Calculated properties

1. Al2 Mn4 Si1 V5 (P-3m1), double counting: fixed, bands: r2scan, kelvin: 600: r²SCAN+DMFT at 600 K with a fixed double counting magnetic ions' share of the states at the poorer edge of the gap by DMFT, taken as 0 if there is no gap or a wide band sets it 0.00 %, electronic heat capacity coefficient by DMFT 47 mJ/(mol K²)
2. F6 Fe1 Li1 Rb2 (Fm-3m): r²SCAN+U vibrational entropy (50 K) 24 J/(mol K), vibrational entropy (100 K) 83 J/(mol K), vibrational entropy (200 K) 195 J/(mol K), vibrational entropy (298 K) 279 J/(mol K), vibrational entropy (600 K) 442 J/(mol K), vibrational entropy (1000 K) 567 J/(mol K)
3. Al2 Ru1 (I4/mmm): r2SCAN meta-GGA lowest optical phonon at the zone centre (negative if imaginary) 259.5 cm⁻¹, mean linear thermal expansion coefficient at 300 K 7.540 10⁻⁶/K, thermal expansion coefficient across the c axis at 300 K 6.350 10⁻⁶/K, thermal expansion coefficient along the c axis at 300 K 9.920 10⁻⁶/K, mean Grüneisen parameter at 300 K 1.621, heat capacity at constant pressure at 300 K 64.71 J/(mol K) [measured: Al2 Ru1 (orthorhombic TiSi2 type, Fddd): heat capacity = 62.01 J/(mol K) (ceramic, 300 K, laser flash)]
4. Ru3Ga2Al (Cmmm), (010) surface, 6.3 Å film: PBEsol+DMFT electronic heat capacity coefficient γ 20.244 mJ/(mol K²)